Simulation summary

* B2 AlIr in Pm$\bar{3}$m, under 8 GPa: r²SCAN ⟨v$_{F}$⟩ 4.394 10⁵ m/s, Drude ħω_p (rms average over x, y and z) 4.381 eV, product of resistivity and electron mean free path, averaged over directions 24.08 10⁻¹⁶ Ω m²
* Cu$_{3}$Pt in Pm$\bar{3}$m: PBE+SOC (remark: doubtful) ⟨v$_{F}$⟩ 4.968 10⁵ m/s
* CuPt in P$\bar{6}$m2, keeping the AlCu lattice: r²SCAN ⟨v$_{F}$⟩ 6.984 10⁵ m/s, Drude ħω_p (rms average over x, y and z) 6.678 eV, basal-plane Drude plasma energy ħω_p 7.597 eV, c-axis Drude plasma frequency 4.284 eV, product of resistivity and electron mean free path, averaged over directions 8.609 10⁻¹⁶ Ω m², basal-plane resistivity scaling figure of merit (ρ$_{0λ}$) 6.783 10⁻¹⁶ Ω m²
* breithauptite (nickel monoantimonide) in P6$_{3}$/mmc: WC (remark: doubtful) ⟨v$_{F}$⟩ 6.102 10⁵ m/s
* cubic rhenium(VI) oxide, (001) in-plane biaxial strain of +1.2%: PBEsol ⟨v$_{F}$⟩ 8.586 10⁵ m/s, Drude ħω_p (rms average over x, y and z) 5.702 eV, basal-plane Drude plasma energy ħω_p 5.680 eV, c-axis Drude plasma frequency 5.747 eV, product of resistivity and electron mean free path, averaged over directions 13.20 10⁻¹⁶ Ω m², basal-plane resistivity scaling figure of merit (ρ$_{0λ}$) 13.18 10⁻¹⁶ Ω m²; vs experimental value: ReO3 (Pm-3m): plasma energy 5.5 eV (by Drude analysis of optical data, on a bulk sample); unstrained ReO3 (Pm-3m): plasma energy 5.5 eV
* B2 MoTa, keeping the WMo lattice: PBE (remark: doubtful) ⟨v$_{F}$⟩ 8.427 10⁵ m/s
* hcp Mg in P63/mmc: PBE (remark: doubtful) ⟨v$_{F}$⟩ 9.440 10⁵ m/s
* β1-trinickel silicide: PBE ⟨v$_{F}$⟩ 1.618 10⁵ m/s
* Ni3Ge in Pm-3m, on the lattice of Ni3Sn: r²SCAN ⟨v$_{F}$⟩ 1.475 10⁵ m/s, spin polarization ratio near the Fermi energy -32.66 %, max. atomic spin moment m$_{s}$ 0.060 μ_B
* B2 PdCu in Pm-3m, -1.5% biaxial strain in the (110) plane: PBEsol ⟨v$_{F}$⟩ 3.774 10⁵ m/s, Drude ħω_p (rms average over x, y and z) 6.106 eV, product of resistivity and electron mean free path, averaged over directions 8.375 10⁻¹⁶ Ω m², E$_{strained}$ − E$_{unstrained}$ 6.205 meV atom⁻¹, half-trace of the in-plane stress tensor (compression negative) -5.328 GPa
* Cu$_{3}$Al in Pmmm, keeping the NiCu$_{3}$ lattice: r²SCAN (remark: doubtful) ⟨v$_{F}$⟩ 10.18 10⁵ m/s
* L12 Au$_{3}$Cu: PBEsol ⟨v$_{F}$⟩ 8.259 10⁵ m/s, Voigt–Reuss–Hill shear modulus 36.56 GPa, Hill-averaged Young's modulus 102.5 GPa, stiffness matrix element C11 205.1 GPa, stiffness matrix element C12 160.3 GPa, stiffness matrix element C44 50.78 GPa
* PtLi in P$\bar{6}$m2: r²SCAN ⟨v$_{F}$⟩ 9.270 10⁵ m/s, Drude ħω_p (rms average over x, y and z) 7.061 eV, basal-plane Drude plasma energy ħω_p 8.308 eV, c-axis Drude plasma frequency 3.395 eV, product of resistivity and electron mean free path, averaged over directions 9.691 10⁻¹⁶ Ω m², basal-plane resistivity scaling figure of merit (ρ$_{0λ}$) 7.149 10⁻¹⁶ Ω m²
* AgCo$_{2}$Ta in P4/mmm: PBE ⟨v$_{F}$⟩ 4.217 10⁵ m/s